Calculated properties

r²SCAN+U gives CaTi₄O₈ (P1̄) a C11 of 290 GPa, a C12 of 55.3 GPa, a C13 of 30.4 GPa, a C22 of 245 GPa, a C23 of 38.4 GPa and a C33 of 110 GPa.

DFT (r2SCAN) predicts that BiGaRuO₆ (P4₂nm) has a conduction-band effective mass of 0.28 m₀.

vdW-DF2 predicts that HfTiCo₂B₆ (C2/m) (2:2 superlattice) has an E_f of -0.54 eV atom⁻¹.

r²SCAN+rVV10 gives C₆H₆N₄S₄ (C2/c) a bulk-to-shear modulus ratio of 1.70, a longitudinal sound velocity of 3.51 km s⁻¹, a sound velocity vT (shear mode) of 2.02 km s⁻¹, a Debye sound velocity vD of 2.24 km s⁻¹, a Debye temperature TD of 288 K and a lower limit of lattice thermal conductivity of 0.79 W m-1 K-1.

DFT (r2SCAN) predicts that ScAuSn (P63mc) has an average Bader volume of Sc of 12.3 Å³, an average Bader volume of Au of 27.5 Å³ and an average Bader volume of Sn of 24.6 Å³.

r²SCAN+rVV10 predicts that CuF₃ (C2/m) ((001)-plane biaxial strain: -1.6%) has a cell volume per atom of 11.6 Å3/atom.

r²SCAN+U+rVV10 gives K₃NaV₂Cl₉ (C2/m) an energy above the convex hull of 40 meV atom⁻¹ and a mass density of 2.52 g cm⁻³.

DFT (r2SCAN) predicts that TaPd₂ (I4/mmm) has a mass density of 13.81 g cm⁻³, an energy relative to the most stable decomposition products of 7 meV atom⁻¹, a crystal binding energy relative to isolated atoms of 5.83 eV atom⁻¹ and a DOS at the Fermi level of 0.41 per eV per atom.

r²SCAN+rVV10 gives BN (P-6m2) (at 600 K) an upper cut-off frequency enclosing 50% of the integrated spectral thermal conductivity κ(ω) of 499 cm^-1 and an upper cut-off frequency enclosing 90% of the integrated spectral thermal conductivity κ(ω) of 831 cm^-1.

hybrid DFT (HSE06) predicts that Ba₄GdCo₃O₁₂ (Cm) has a maximum absolute site-projected moment within Gd spheres of 6.80 Bohr magnetons, a maximum absolute site-projected moment within Co spheres of 1.65 Bohr magnetons and a maximum absolute site-projected moment within O spheres of 0.12 Bohr magnetons.

r²SCAN+SOC predicts that negative charge carriers (e⁻) in cubic antiperovskite Sr₃BiN (remark: The undoped crystal's own electrons and holes change the coefficient by 10 μV/K or more up to 10¹⁸ per cm³ at 600 K and up to 10¹⁹ at 900 K, and the second set's often at heavier doping and lower temperature too. Those values hang on the gap, and on giving electrons and holes the same relaxation time. r2SCAN usually makes a gap too narrow. HSE06 gives these bands a gap of 0.58 eV) has a thermopower at 600 K for a doping level of 1e+18 cm⁻³ of -263 μV K⁻¹, a thermopower at 600 K for a doping level of 1e+19 cm⁻³ of -298 μV K⁻¹ and a thermopower at 600 K for a doping level of 1e+20 cm⁻³ of -135 μV K⁻¹.

DFT (r2SCAN) predicts that La₈Mg₂Al (C2/m) has an interband imaginary permittivity ε″ at 3 eV of 8.6 and an interband imaginary permittivity ε″ at 5 eV of 3.7.

DFT (r2SCAN) gives CuAg₃ (C2/m) an ε′(633 nm) of -15 and an ε″(633 nm) of 2.1.

DFT (r2SCAN) gives PbPtO₂ (Imma) an E_f of -0.91 eV atom⁻¹.

r²SCAN+U+rVV10 predicts that CoPd₂O₆ (P3̄1m) has an average spin moment per Co atom including induced moments of 1 Bohr magnetons.

DFT (r2SCAN) gives ScRuH₃ (Cmc2₁) a conduction-band effective mass of 0.65 m₀.

LAK gives a B-for-C substitution (next to 1 Si and 3 Ti) in Ti₂SiMoC₄ (P3m1) (sublattice concentration 1/16) a DOS near EF (about ±0.4 eV) of 0.347 states/eV per atom.

hybrid DFT (HSE06) predicts that the Si-Si pair (Si_Hf–Si_Hf) in ferroelectric orthorhombic HfO₂ has a (+/0) charge transition level above the VBM of 1.10 eV, a (+/0) charge transition level below the CBM of 4.98 eV, a (0/2−) charge transition level above the VBM of 4.53 eV and a (0/2−) charge transition level below the CBM of 1.55 eV.

DFT (r2SCAN) predicts that CuZnRhO4 (Imma) (at 300 K) has a lattice thermal conductivity κL in the a direction of 21 W m-1 K-1, a lattice thermal conductivity along the b axis of 27 W m-1 K-1 and a lattice thermal conductivity κl in the c direction of 21 W m-1 K-1.

band alignment in G0W0 (on r²SCAN's bands) gives the (110) surface plane of Tl₂Pt₂O₇ (Fd3̄m) an E_vac − E_VBM (G0W0, lowest-energy surface) of 6.81 eV and a surface G0W0 electron affinity of 5.11 eV.

DFT (r2SCAN) gives Co₂Ni₄Zn (C2/m) a ⟨q_Bader⟩(Co) of 0.13 e, a ⟨q_Bader⟩(Ni) of -0.13 e and a ⟨q_Bader⟩(Zn) of 0.25 e.

HSE06+D3 predicts that SiF₄ (I4̄3m) (6 GPa) has a lowest optical phonon frequency at Γ (imaginary shown as negative) of 205.8 cm^-1.

r²SCAN+rVV10 predicts that C14H11DyN2O11 (P-1) has a K0 of 29 GPa.

DFT (r2SCAN) predicts that CuBe₂GaSe₄ (I4̄2m) has a F_vib(50 K) of 43 meV atom⁻¹, a F_vib(100 K) of 40 meV atom⁻¹, a F_vib(200 K) of 24 meV atom⁻¹, a F_vib(298 K) of -1 meV atom⁻¹, a F_vib(600 K) of -118 meV atom⁻¹ and a F_vib(1000 K) of -331 meV atom⁻¹.

In experiments on EuMg5 (P63/mmc), the volume is 28.07 Å³/atom (diffraction). HSE12s gives EuMg₅ (F4̄3m) a cell volume per atom of 27.3 Å3/atom.

r²SCAN+rVV10 predicts that Ba3Bi2 (I-42d) has a band-gap shift per unit pressure of -69.2 meV/GPa, a computed band gap volume deformation potential of 1.64 eV and a bulk modulus (K) of 23.7 GPa.

r²SCAN+rVV10 gives LaY₂ScSe₆ (R3) a square root of the per-axis mean-square displacement (MSD) of La at 298 K of 0.114 Å, a square root of the per-axis mean-square displacement (MSD) of Y at 298 K of 0.103 Å, a square root of the per-axis mean-square displacement (MSD) of Sc at 298 K of 0.104 Å and a square root of the per-axis mean-square displacement (MSD) of Se at 298 K of 0.115 Å.

an optimally tuned hybrid (PBE-based, with a spin-orbit correction) predicts that SrBiSbO₆ (P312) has a computed lowest direct band gap minus fundamental band gap from the optimally tuned hybrid of 0.14 eV.

hybrid DFT (HSE06) gives Mg₃Ni₂In₂ (R3̄m) (remark: doubtful: it includes the strain energy of another functional's geometry) an E_f of -0.21 eV atom⁻¹.

full matrix elements in PBEsol, on HSE06's bands gives SiS₂ (P4₂/nmc) a hole mobility calculated with full matrix elements of 16 cm2/V·s.

DFT (r2SCAN) gives SrPd₂Ge₂ (I4/mmm) a ħω_max of 24 meV.

hybrid DFT (HSE06) predicts that K4Mo2O6S2·3H2O (C2/c) has a computed band gap Eg of 4.39 eV.